* L12 LuPt3 [No. 221]: DFT (PBE) DOS within ~0.2 eV of E_F 0.707 states/eV per atom, mean Fermi velocity ⟨v_F⟩ 3.837 10⁵ m/s
* AgV2S4 [I41/amd]: DFT (r2SCAN) net magnetization 0.43 μB per atom
* Sc2AlN3 [No. 139]: DFT (PBEsol) volume per atom 10.4 A^3/atom
* LuScIr2 [Fm-3m]: DFT (r2SCAN) lowest principal value of ρ_e-ph at 300 K from the r2SCAN functional 3.54 μΩ cm, r2SCAN electrical resistivity anisotropy ratio (max/min) 1, phonon contribution to the resistivity at 77 K (Ziman formula, r2SCAN meta-GGA) 0.63 μΩ cm, temperature coefficient of the phonon-limited resistivity at 300 K in r2SCAN 0.358 % per K, electron transport lifetime τ_tr at 300 K (Drude model, r2SCAN) 92.1 fs, Drude plasma frequency calculated with r2SCAN 3.87 eV
* L12 CrPt3 [Pm-3m]: DFT (PBE) maximum local magnetic moment 2.74 μ_B, magnetisation μ_0M 0.52 T, absolute spin polarisation at the Fermi level 57 %, energy advantage of parallel spin alignment over the best alternative arrangement 27.5 meV per magnetic atom [measured: ordered moment 2.88 μB (for Cr, polarized neutron diffraction), saturation moment per atom 0.545 μB (Cu3Au type, 0 K, ordered state)]
* Ta2BP [No. 194]: DFT (r2SCAN) mass per unit volume 12.00 g/cm³, formation energy with respect to competing phases 22 meV atom⁻¹, cohesive energy (E_coh) 7.31 eV atom⁻¹, total density of states (TDOS) at E_F 0.21 per eV per atom
* ScAl2N3 [P3m1], +1% uniaxial strain along [0001]: DFT (PBEsol) effective mass of electrons 1.12 mₑ
* AsOBr [No. 5]: r²SCAN+D4 interchain binding energy 144 meV/Å, chain binding energy excluding the van der Waals correction 71 meV/Å
* Cr2O(PO4) [No. 15]: r²SCAN+U formation energy -2.33 eV atom⁻¹
* MnOF [Pnma], sheet, 1 layer: rev-vdW-DF2 cleavage energy E_cl 0.32 J/m²
* RbBH4 [P42/nmc]: DFT (r2SCAN) mass per unit volume 2.01 g/cm³, formation energy with respect to competing phases -123 meV atom⁻¹, cohesive energy (E_coh) 3.17 eV atom⁻¹ [measured: RbBH4 (cubic, Fm-3m): density 1.92 g/cm³]
* ST12 Ge: DFT (PBEsol) mass per unit volume 5.925 g/cm³, average distance from each atom to its closest neighbor 2.482 Å, length of lattice vector a 5.928 Å, unit cell dimension c 6.951 Å, d_min(Ge–any atom) 2.482 Å [measured: density 5880 kg/m³, or 5.88 g/cm³ (γ, tP12, metastable, decompressed from high pressure), a = 5.93, c = 6.98 Å (γ-Ge, tetragonal, decompressed from β-Ge)]
* alpha-GeTe [R3m], no spin: r²SCAN+rVV10 volume per atom 27.2 A^3/atom [measured: GeTe (Fm-3m): volume 26.81 Å³/atom (diffraction)]
* Rb2PdPt2Te4 [No. 69]: r²SCAN+rVV10 volume per atom 31.2 A^3/atom
* BaCaIrH5 [P4/nmm]: hybrid DFT (HSE06) calculated minimum direct energy gap 1.00 eV
* InPS4 [No. 82]: DFT (r2SCAN) electron DOS mass 0.63 mₑ, lightest principal electron mass 0.56 mₑ, electron effective mass in the heaviest direction 0.65 mₑ, energy separation to the next conduction band at the CBM 0.66 eV, hole DOS mass 1.66 mₑ, m_h* along the lightest direction 0.82 mₑ
* CoFe3O6 [No. 146]: r²SCAN+rVV10 mass per unit volume 5.61 g/cm³, formation energy with respect to competing phases 42 meV atom⁻¹, cohesive energy (E_coh) 5.29 eV atom⁻¹
* Fe3VO6 [Ima2]: r²SCAN+U volume per atom 11.0 A^3/atom
* AgNiSn2 [No. 164]: DFT (PBEsol) lowest q = 0 optical phonon frequency ν_opt (minus sign if imaginary) 105.0 cm-1, phonon-induced electrical resistivity parallel to the basal plane at 300 K 7.186 μΩ cm, phonon contribution to the c-axis resistivity at 300 K 17.50 μΩ cm, total EPC strength λ 0.319, mean free path of electrons at 300 K 12.85 nm
* CaY2GeCl4 [No. 164]: DFT (r2SCAN) formation energy -2.22 eV atom⁻¹
* Mg2P2Se6 [P-31m]: r²SCAN+rVV10, with polar phonons by Feynman's polaron m_p* (large electron polaron) 0.636 mₑ, Fröhlich polaron mass for holes 0.815 mₑ
* TiNi2Sn [No. 225], at 8 GPa: PET-OMAD-S (machine-learned potential) bulk elastic modulus 196 GPa
* rock salt PbSe, at 4 GPa: DFT (PBEsol) length of lattice vector a 5.969 Å, mass per unit volume 8.939 g/cm³, average distance from each atom to its closest neighbor 2.984 Å, d_min(Pb–first shell) 2.984 Å, longest Pb–neighbour distance in the first coordination sphere 2.984 Å, relative volume change -6.483 % [measured: PbSe (Fm-3m) at ambient pressure: density 8.1 g/cm³ (300 K); PbSe (NaCl type, Fm-3m) at ambient pressure: a = 6.126 Å]
* GdRh2Si2 [No. 139]: r²SCAN+rVV10 calculated band gap 0.00 eV [measured: band gap 0 eV (a metal, no gap)]